First-principles data

Al₃BN₂P₂ [P-4m2] | GGA-PBEsol | calculated smallest direct gap 0.365 eV
HgZn₂SSe₂ [I-4m2] | mBJ | hole mass (harmonic mean over directions) 0.391 m_e
PbB₂O₄ [R-3] | a learned potential, harmonic, on a structure that the potential relaxed and DFT didn't | lowest optical phonon at Γ (negative if imaginary) by a learned potential 5 cm⁻¹ | highest phonon at Γ without the LO shift by a learned potential 1508 cm⁻¹ | lowest phonon among the waves that double the cell (negative if imaginary) by a learned potential -12 cm⁻¹ | top of the phonon spectrum by a learned potential 1514 cm⁻¹
La₂CuFeO₆ [R-3] | r2SCAN+U | net magnetic moment 0.70 μB/atom
HfNiGe [F-43m] | PBEsol0 | calculated smallest direct gap 2.334 eV
NaCl-type KI, at 4 GPa | GGA-PBEsol (remark: doubtful: the k-mesh, or the interpolation on it, may be too coarse) | mean linear thermal expansion coefficient at 300 K 16.34 10⁻⁶/K | mean Grüneisen parameter at 300 K 1.289; vs measured: KI (Fm-3m) at ambient pressure: linear thermal expansion coefficient = 42.6 10⁻⁶/K (313 K), Grüneisen parameter = 1.63 (298.15 K, thermodynamic)
wurtzite SiC, at 2 GPa | GFN1-xTB (tight binding) | volume 11.2 Å³/atom; vs measured: SiC (P63mc) at ambient pressure: volume = 10.34 Å³/atom (diffraction)
ScInAl₂N₄ [P4mm] | MACE-MPA-0+D3(BJ) (machine-learned potential) | formation energy -1.07 eV/atom
BaSr₃S₄ [Pm-3m] | PET-OMAD-S (machine-learned potential) | bulk modulus 49 GPa
zinc-blende AlAs [F-43m], at 1.5 GPa | GW (G0W0@PBE) | calculated band gap 2.00 eV; vs measured: AlAs (F-43m) at ambient pressure: band gap = 2.2 eV (0 K)
rock-salt CaSe [Fm-3m], at 6 GPa | PBE+D3(BJ) | calculated smallest direct gap 2.745 eV; vs measured: CaSe (Fm-3m) at ambient pressure: smallest direct gap = 4.9 eV (at an unstated temperature)
TaHfC2 [P-3m1] | r²SCAN | lowest optical phonon at the zone centre (negative if imaginary) 49.08 cm⁻¹ | resistivity from phonons at 300 K (in the basal plane) 39.87 μΩ cm | resistivity from phonons at 300 K (along c) 27.95 μΩ cm | electron-phonon coupling constant λ 0.792 | electrons' mean free path at 300 K 4.024 nm
Na₃Ca(SO₄)₂F [I222] | GGA-PBEsol | formation energy -2.12 eV/atom
K₂Cd(N₃)₄ [I-4] | r²SCAN | formation energy 0.13 eV/atom
Ti₇S₁₂ [P-1] | r²SCAN | net magnetic moment 0.00 μB/atom
LiCaC₂N [C2/m] | r²SCAN | volume 12.5 Å³/atom
double perovskite Sr₂InIrO₆ | r²SCAN | calculated least direct gap 0.20 eV
K₂AgSbCl₆ [Fm-3m] | r2SCAN+rVV10 | density 2.98 g/cm³ | energy above competing phases 62 meV/atom | cohesive energy 3.03 eV/atom
TcCo3 [P63/mmc] | r²SCAN | net magnetic moment 0.00 μB/atom
BaAlSiH [P3m1] | PET-OMAD-S (machine-learned potential) (remark: without LO-TO splitting) | highest zone-center phonon frequency 1212 cm-1
purple gold (AuAl₂), at 5 GPa | r²SCAN | phonon-limited resistivity at 300 K 5.6 μΩ cm; vs measured: AuAl2 (face-centred cubic, Fm-3m) at ambient pressure: resistivity = 7.9 μΩ cm
Li₂HgBeF₆ [C2] | r²SCAN | formation energy -2.76 eV/atom
Mg9Pd2Pb [P4/mmm] | r²SCAN | density 4.30 g/cm³ | energy above competing phases 55 meV/atom | cohesive energy 2.47 eV/atom | states at Fermi level 0.33 per eV per atom
KI₃ [C2/m] | GGA-PBE | formation energy -0.74 eV/atom; vs measured: KI3 (phase not stated): formation enthalpy = -76.6 kcal/mol, or -0.83 eV/atom (298 K)